First-principles data

Formula	Space group	experiment	Method	Remark	Formation enthalpy [eV/atom]
orthorhombic cesium monoantimonide	P212121	-	r2SCAN+rVV10	-	-0.62
La2Ni2Pd2Zn3Ge3	P-3m1	-	PBEsol	-	-0.53
cubic Sr4SeO3	Pm-3m	-	PBEsol	-	-2.31
orthorhombic CoAsO4	Cmmm	-	r²SCAN	-	-1.26
Cs3SbTe4	P-421c	-	r²SCAN	-	-0.86
tetragonal ordered Hf0.5Zr0.5GeO4	I-4m2	-	RPBE	-	-2.36
hexagonal CuRhO2	P63/mmc	-	r²SCAN	-	-0.80
TiNbS6	Pm	-	rev-vdW-DF2	-	-0.99
orthorhombic Rb4Ag2CdTe4	Amm2	-	r2SCAN+rVV10	-	-0.83
trigonal Ti2Cl	P-3m1	-	rev-vdW-DF2	-	-0.78
monoclinic NaAs2F7	C2	-	r²SCAN	-	-2.41
ZrHgGeTe	P4/nmm	-	r²SCAN	-	-0.66
rhombohedral Cs6HgP2Te	R-3m	-	PBE	-	-0.57
rhombohedral Ni2ScRuO6	R3	-	r2SCAN+U	-	-1.87
tetragonal Mg2Zr2Nb	I4/mmm	-	r²SCAN	-	0.05
trigonal CaGaGeH	P3m1	-	PBE	-	-0.43
tetragonal Bi2InO4Cl	P4/mmm	-	r2SCAN+rVV10	-	-1.59
trigonal Ge2Sb2S5	P-3m1	-	LDA	-	-0.32
rhombohedral ZrSnCl6	R-3	-	r²SCAN	-	-1.73
rhombohedral Li7Mg4N5	R3m	-	r²SCAN	-	-0.67
tetragonal perovskite potassium niobate	-	KNbO3 (orthorhombic perovskite, Amm2): formation enthalpy -1336 kJ/mol (powder, 298 K, oxide melt solution calorimetry with thermochemical cycle)	r²SCAN	-	-2.78
hexagonal ScMgGe	P63/mmc	-	PBE	doubtful: it includes the strain energy of another functional's geometry	-0.46
BiInTe3	R3m	-	r2SCAN+rVV10	-	-0.32
orthorhombic PbGe2S4	Ama2	-	r2SCAN+rVV10	-	-0.41